With GGA-PBEsol, we obtain for rhombohedral AlCr3Mn2S8 (R-3m, No. 166) a largest atomic spin magnetic moment of 3.898 Bohr magnetons.

Calculations on monoclinic wolframite-type copper(II) tungstate (P2/c, No. 13) with HISS (remark: not the ground state) yield a largest atomic spin magnetic moment of 0.820 Bohr magnetons. Measurements on CuWO4 (triclinic cuproscheelite, P-1) find an ordered moment of 0.67 μB (for Cu).

With SCAN+rVV10, we obtain for a sheet of VSe2 (P-6m2) (1 layer) a largest atomic spin magnetic moment of 1.155 Bohr magnetons.

Calculations on Ni3TeO6-type ScSbMn2O6 with r²SCAN (remark: not the ground state) yield a largest atomic spin magnetic moment of 4.325 Bohr magnetons. As measured, it has an ordered moment of 4.62 μB (for Mn, 4 K, neutron powder diffraction).